Calculated properties

TiPt8 (I4/mmm) by r²SCAN -> heat capacity Cv at 50 K 84.6 J/(mol K), heat capacity Cv at 100 K 165.6 J/(mol K), heat capacity Cv at 200 K 207.0 J/(mol K), heat capacity Cv at 298 K 216.0 J/(mol K), heat capacity Cv at 600 K 222.3 J/(mol K), heat capacity Cv at 1000 K 224.1 J/(mol K)
Li2WO4-I by r²SCAN -> heat capacity Cv at 50 K 23.1 J/(mol K), heat capacity Cv at 100 K 51.1 J/(mol K), heat capacity Cv at 200 K 98.7 J/(mol K), heat capacity Cv at 298 K 125.3 J/(mol K), heat capacity Cv at 600 K 157.5 J/(mol K), heat capacity Cv at 1000 K 168.0 J/(mol K)
Ba5Ru2O9(O2) (C2/c) by r²SCAN -> heat capacity Cv at 50 K 106 J/(mol K), heat capacity Cv at 100 K 209 J/(mol K), heat capacity Cv at 200 K 320 J/(mol K), heat capacity Cv at 298 K 373 J/(mol K), heat capacity Cv at 600 K 425 J/(mol K), heat capacity Cv at 1000 K 439 J/(mol K)
orthorhombic CsPbCl3 (Pnma) by r²SCAN+rVV10 -> heat capacity Cv at 50 K 76.5 J/(mol K), heat capacity Cv at 100 K 105.5 J/(mol K), heat capacity Cv at 200 K 119.0 J/(mol K), heat capacity Cv at 298 K 122.0 J/(mol K), heat capacity Cv at 600 K 124.0 J/(mol K), heat capacity Cv at 1000 K 124.5 J/(mol K); vs lab value: heat capacity 121.4 J/(mol K) (298 K, pulse transient)
SrAl2Ge2O8 (P-3) by r²SCAN -> heat capacity Cv at 50 K 40 J/(mol K), heat capacity Cv at 100 K 99 J/(mol K), heat capacity Cv at 200 K 178 J/(mol K), heat capacity Cv at 298 K 226 J/(mol K), heat capacity Cv at 600 K 290 J/(mol K), heat capacity Cv at 1000 K 311 J/(mol K)
Ag5MgSbO6 (P-31c) by r²SCAN -> heat capacity Cv at 50 K 77 J/(mol K), heat capacity Cv at 100 K 142 J/(mol K), heat capacity Cv at 200 K 228 J/(mol K), heat capacity Cv at 298 K 269 J/(mol K), heat capacity Cv at 600 K 308 J/(mol K), heat capacity Cv at 1000 K 318 J/(mol K)
CsAlH4 (Pnma) by r²SCAN -> heat capacity Cv at 50 K 35.4 J/(mol K), heat capacity Cv at 100 K 52.2 J/(mol K), heat capacity Cv at 200 K 71.4 J/(mol K), heat capacity Cv at 298 K 85.2 J/(mol K), heat capacity Cv at 600 K 114.0 J/(mol K), heat capacity Cv at 1000 K 132.0 J/(mol K)
FeScTeO6 (P42nm) by r²SCAN+U -> heat capacity Cv at 50 K 14.4 J/(mol K), heat capacity Cv at 100 K 55.8 J/(mol K), heat capacity Cv at 200 K 125.1 J/(mol K), heat capacity Cv at 298 K 164.7 J/(mol K), heat capacity Cv at 600 K 206.1 J/(mol K), heat capacity Cv at 1000 K 216.9 J/(mol K)
BaNd2PtO5 (P4/mbm) by r²SCAN -> heat capacity Cv at 50 K 49.5 J/(mol K), heat capacity Cv at 100 K 106.2 J/(mol K), heat capacity Cv at 200 K 163.8 J/(mol K), heat capacity Cv at 298 K 189.0 J/(mol K), heat capacity Cv at 600 K 214.2 J/(mol K), heat capacity Cv at 1000 K 220.5 J/(mol K)
Y2GeO5 (C2/c) by r²SCAN -> heat capacity Cv at 50 K 24.0 J/(mol K), heat capacity Cv at 100 K 67.2 J/(mol K), heat capacity Cv at 200 K 123.2 J/(mol K), heat capacity Cv at 298 K 152.8 J/(mol K), heat capacity Cv at 600 K 184.0 J/(mol K), heat capacity Cv at 1000 K 193.6 J/(mol K)
AgAlGeO4 (I-4) by r²SCAN -> heat capacity Cv at 50 K 31.5 J/(mol K), heat capacity Cv at 100 K 60.9 J/(mol K), heat capacity Cv at 200 K 101.5 J/(mol K), heat capacity Cv at 298 K 126.7 J/(mol K), heat capacity Cv at 600 K 157.5 J/(mol K), heat capacity Cv at 1000 K 168.0 J/(mol K)
Ca2ZnSbAs (P21/m) by r²SCAN+rVV10 -> heat capacity Cv at 50 K 47.0 J/(mol K), heat capacity Cv at 100 K 88.0 J/(mol K), heat capacity Cv at 200 K 113.0 J/(mol K), heat capacity Cv at 298 K 119.0 J/(mol K), heat capacity Cv at 600 K 123.5 J/(mol K), heat capacity Cv at 1000 K 124.0 J/(mol K)
Zn2V3O8 (C2/m) by r²SCAN+U -> heat capacity Cv at 50 K 31 J/(mol K), heat capacity Cv at 100 K 91 J/(mol K), heat capacity Cv at 200 K 190 J/(mol K), heat capacity Cv at 298 K 244 J/(mol K), heat capacity Cv at 600 K 299 J/(mol K), heat capacity Cv at 1000 K 315 J/(mol K)
double perovskite Ca2ScSbO6 by r²SCAN -> heat capacity Cv at 50 K 20 J/(mol K), heat capacity Cv at 100 K 74 J/(mol K), heat capacity Cv at 200 K 154 J/(mol K), heat capacity Cv at 298 K 193 J/(mol K), heat capacity Cv at 600 K 232 J/(mol K), heat capacity Cv at 1000 K 243 J/(mol K)
CaSn2F6 (C2/c) by r²SCAN -> heat capacity Cv at 50 K 51.3 J/(mol K), heat capacity Cv at 100 K 112.5 J/(mol K), heat capacity Cv at 200 K 177.3 J/(mol K), heat capacity Cv at 298 K 200.7 J/(mol K), heat capacity Cv at 600 K 217.8 J/(mol K), heat capacity Cv at 1000 K 222.3 J/(mol K)
Cd5Te4Se (P3m1) by r²SCAN+rVV10 -> heat capacity Cv at 50 K 129 J/(mol K), heat capacity Cv at 100 K 201 J/(mol K), heat capacity Cv at 200 K 235 J/(mol K), heat capacity Cv at 298 K 243 J/(mol K), heat capacity Cv at 600 K 248 J/(mol K), heat capacity Cv at 1000 K 249 J/(mol K)
Sc2(SeO3)3 (P63/m) by r²SCAN -> heat capacity Cv at 50 K 55 J/(mol K), heat capacity Cv at 100 K 122 J/(mol K), heat capacity Cv at 200 K 214 J/(mol K), heat capacity Cv at 298 K 263 J/(mol K), heat capacity Cv at 600 K 321 J/(mol K), heat capacity Cv at 1000 K 337 J/(mol K)
Cs3P6N11 (P4132) by r²SCAN -> heat capacity Cv at 50 K 66 J/(mol K), heat capacity Cv at 100 K 122 J/(mol K), heat capacity Cv at 200 K 222 J/(mol K), heat capacity Cv at 298 K 298 J/(mol K), heat capacity Cv at 600 K 418 J/(mol K), heat capacity Cv at 1000 K 466 J/(mol K)
Ba3CoTa2O9 (P-3m1) by r²SCAN+U -> heat capacity Cv at 50 K 64 J/(mol K), heat capacity Cv at 100 K 154 J/(mol K), heat capacity Cv at 200 K 258 J/(mol K), heat capacity Cv at 298 K 306 J/(mol K), heat capacity Cv at 600 K 352 J/(mol K), heat capacity Cv at 1000 K 366 J/(mol K)
LiMnO2 (Pmmn) by r²SCAN+U -> heat capacity Cv at 50 K 6.4 J/(mol K), heat capacity Cv at 100 K 26.0 J/(mol K), heat capacity Cv at 200 K 59.2 J/(mol K), heat capacity Cv at 298 K 76.4 J/(mol K), heat capacity Cv at 600 K 92.8 J/(mol K), heat capacity Cv at 1000 K 97.2 J/(mol K)
KScO2 (R-3m) by r²SCAN -> heat capacity Cv at 50 K 9.2 J/(mol K), heat capacity Cv at 100 K 33.6 J/(mol K), heat capacity Cv at 200 K 67.2 J/(mol K), heat capacity Cv at 298 K 82.0 J/(mol K), heat capacity Cv at 600 K 94.8 J/(mol K), heat capacity Cv at 1000 K 98.0 J/(mol K)
VO2 (C2/m) by r²SCAN+U -> heat capacity Cv at 50 K 3.9 J/(mol K), heat capacity Cv at 100 K 16.8 J/(mol K), heat capacity Cv at 200 K 40.2 J/(mol K), heat capacity Cv at 298 K 53.7 J/(mol K), heat capacity Cv at 600 K 68.1 J/(mol K), heat capacity Cv at 1000 K 72.3 J/(mol K); vs lab value: V2O4 (α, P21/c): heat capacity 27.96 cal/(mol K) (298 K)
AgInSnS4 (Imma) by r²SCAN -> heat capacity Cv at 50 K 49.7 J/(mol K), heat capacity Cv at 100 K 100.1 J/(mol K), heat capacity Cv at 200 K 146.3 J/(mol K), heat capacity Cv at 298 K 161.0 J/(mol K), heat capacity Cv at 600 K 170.8 J/(mol K), heat capacity Cv at 1000 K 173.6 J/(mol K)
Ag2CdSnSeS3 (Cm) by r²SCAN+rVV10 -> heat capacity Cv at 50 K 80.8 J/(mol K), heat capacity Cv at 100 K 130.4 J/(mol K), heat capacity Cv at 200 K 173.6 J/(mol K), heat capacity Cv at 298 K 186.4 J/(mol K), heat capacity Cv at 600 K 196.0 J/(mol K), heat capacity Cv at 1000 K 198.4 J/(mol K)
Zr4Zn2O (C2/m) by r²SCAN -> heat capacity Cv at 50 K 44.8 J/(mol K), heat capacity Cv at 100 K 104.3 J/(mol K), heat capacity Cv at 200 K 147.7 J/(mol K), heat capacity Cv at 298 K 161.0 J/(mol K), heat capacity Cv at 600 K 170.8 J/(mol K), heat capacity Cv at 1000 K 173.6 J/(mol K)
Zn4Ta2O9 (P-3c1) by r²SCAN -> heat capacity Cv at 50 K 54 J/(mol K), heat capacity Cv at 100 K 135 J/(mol K), heat capacity Cv at 200 K 240 J/(mol K), heat capacity Cv at 298 K 294 J/(mol K), heat capacity Cv at 600 K 350 J/(mol K), heat capacity Cv at 1000 K 364 J/(mol K)
CoN (F-43m) by r²SCAN -> heat capacity Cv at 50 K 6.6 J/(mol K), heat capacity Cv at 100 K 16.2 J/(mol K), heat capacity Cv at 200 K 29.2 J/(mol K), heat capacity Cv at 298 K 37.4 J/(mol K), heat capacity Cv at 600 K 46.0 J/(mol K), heat capacity Cv at 1000 K 48.4 J/(mol K)
BaHfN2 (P4/nmm) by r²SCAN -> heat capacity Cv at 50 K 24.4 J/(mol K), heat capacity Cv at 100 K 46.8 J/(mol K), heat capacity Cv at 200 K 70.4 J/(mol K), heat capacity Cv at 298 K 82.0 J/(mol K), heat capacity Cv at 600 K 94.4 J/(mol K), heat capacity Cv at 1000 K 97.6 J/(mol K)
CaMg2Rh (Pnma) by r²SCAN -> heat capacity Cv at 50 K 26.4 J/(mol K), heat capacity Cv at 100 K 61.6 J/(mol K), heat capacity Cv at 200 K 86.8 J/(mol K), heat capacity Cv at 298 K 93.6 J/(mol K), heat capacity Cv at 600 K 98.0 J/(mol K), heat capacity Cv at 1000 K 99.2 J/(mol K)
Ca2GeB2O7 (P-421m) by r²SCAN -> heat capacity Cv at 50 K 16 J/(mol K), heat capacity Cv at 100 K 65 J/(mol K), heat capacity Cv at 200 K 143 J/(mol K), heat capacity Cv at 298 K 193 J/(mol K), heat capacity Cv at 600 K 259 J/(mol K), heat capacity Cv at 1000 K 283 J/(mol K)
Ba4InNbO8 (Cmmm) by r²SCAN -> heat capacity Cv at 50 K 80 J/(mol K), heat capacity Cv at 100 K 168 J/(mol K), heat capacity Cv at 200 K 259 J/(mol K), heat capacity Cv at 298 K 298 J/(mol K), heat capacity Cv at 600 K 335 J/(mol K), heat capacity Cv at 1000 K 343 J/(mol K)
Pt2VS6 (P-1) by r²SCAN+rVV10 -> heat capacity Cv at 50 K 38.7 J/(mol K), heat capacity Cv at 100 K 97.2 J/(mol K), heat capacity Cv at 200 K 171.0 J/(mol K), heat capacity Cv at 298 K 197.1 J/(mol K), heat capacity Cv at 600 K 216.9 J/(mol K), heat capacity Cv at 1000 K 221.4 J/(mol K)